crystal, symmetry, case, method, remark, result, observed
Mg3Hf2TiIr3Al3, Imm2, "+1.5% biaxial strain in the (001) plane, other dimensions held", DD-PBE0, -, theoretical smallest direct gap 1.440 eV, -
Al2BPAs2, P3m1, at 6 GPa, HSE06, -, theoretical smallest direct gap 1.297 eV, -
ordered MgS0.5Se0.5, R-3m, at 2.5 GPa, RS-DDH, -, theoretical smallest direct gap 4.005 eV, -
ordered Mg0.6Zn0.4O, R-3m, +1.6% biaxial strain in the (0001) plane, PBEsol, -, theoretical smallest direct gap 2.698 eV, -
oxygen (O), Pnnm, -, r²SCAN+D3(BJ), -, theoretical smallest direct gap 4.361 eV, -
Ag2SnCl6, R-3, -, mTASK, -, theoretical smallest direct gap 2.954 eV, -
BaAlBO3F2, P63/m, -, HSE03, -, theoretical smallest direct gap 8.235 eV, BaAlBO3F2 (P-62c): optical gap 7.52 eV (UV absorption edge)
calcium tungstate (CaWO4), I41/amd, -, HSE06, -, theoretical smallest direct gap 6.119 eV, -
Y2Sc2AlN5, Immm, -, r2SCAN, -, theoretical smallest direct gap 1.102 eV, -
CsNaCdTe2, I-4m2, -, DSH, -, theoretical smallest direct gap 2.350 eV, -
Ba2LaSbO6, R-3, -, GW (G0W0 from PBEsol), -, theoretical smallest direct gap 5.954 eV, -
KNa2H3, Immm, -, LDA (VWN)+SOC, -, theoretical smallest direct gap 2.754 eV, -
NaLi2AcP2, P-3m1, "+1.6% uniaxial strain along [0001], other dimensions held", HSE06, -, "theoretical smallest direct gap 1.837 eV; median energy of the optical transitions 4.811 eV; energy relative to the unstrained cell 1.436 meV/atom; uniaxial stress, positive in tension 1.496 GPa", -
LaYCN2O2, P3m1, at 20 GPa, r2SCAN, -, theoretical smallest direct gap 4.525 eV, -
Sr2LaTaO6, R-3, -, HSE06, -, theoretical smallest direct gap 5.469 eV; median energy of the optical transitions 10.22 eV, -
thallium pentasulfide (Tl2S5), C2/m, on the lattice of Tl2Se5, HSE06, -, theoretical smallest direct gap 1.532 eV, -
Ca3SeC3, P-6m2, "(11-20) surface, 10.1 Å film", sX-LDA, -, theoretical smallest direct gap 0.677 eV, -
ZrSn2S6, P-3m1, on the lattice of ZrSn2Se6, N12-SX, -, theoretical smallest direct gap 2.449 eV, -
Pb3Zn2Se2Te3, R3m, on the lattice of Hg3Zn2Se2Te3, PBE0, -, theoretical smallest direct gap 1.687 eV, -
In4GaP3As2, Imm2, "+2% biaxial strain in the (001) plane, other dimensions held", HSE06, -, "theoretical smallest direct gap 0.774 eV; energy relative to the unstrained cell 10.53 meV/atom; mean in-plane stress, positive in tension 3.083 GPa", -
ordered Ga0.25Al0.75P, Amm2, -, evGW@r²SCAN, -, theoretical smallest direct gap 2.560 eV, -
ordered Mg0.4Cd0.6S0.8Se0.2, R3m, -0.75% biaxial strain in the (10-10) plane, HSE06, -, "theoretical smallest direct gap 2.118 eV; energy relative to the unstrained cell 0.736 meV/atom; mean in-plane stress, positive in tension -0.627 GPa", -
CsZn4P2As, P4/mmm, -, HSE06, -, theoretical smallest direct gap 1.019 eV, -
MgGa2GeN4, I-42m, "(100) face, 11.4 Å film", HSE06, -, theoretical smallest direct gap 1.007 eV, -
selenium monosulfide (SeS), P1, "+3% biaxial strain in the (001) plane, other dimensions held", DSH, -, theoretical smallest direct gap 3.676 eV, -
AsNS2Cl6, Immm, -, HSE06+D3, -, theoretical smallest direct gap 2.309 eV, -
2H-tungsten diselenide, -, "-3% uniaxial strain along [0001], other dimensions held", rev-vdW-DF2, -, theoretical smallest direct gap 1.478 eV, "unstrained WSe2 (2H, P63/mmc): smallest direct gap 1.73 eV"
ScAl6BAs8, P3m1, -, PBEsol, doubtful: the gap is so narrow that the bands may be crossed or inverted, theoretical smallest direct gap 0.134 eV, -
AuCoO2, P63/mmc, "-2.25% uniaxial strain along [0001], other dimensions held", HISS+SOC, -, theoretical smallest direct gap 2.411 eV, -
Ag2CO3, P21/m, +1% uniaxial strain along [001], HSE06, -, theoretical smallest direct gap 2.835 eV, -
carbon tetrafluoride phase II, -, at 6 GPa, HSE06+D3, -, theoretical smallest direct gap 12.87 eV, -
arsenic pentaselenide (As2Se5), Fdd2, -, r2SCAN, -, theoretical smallest direct gap 2.316 eV, -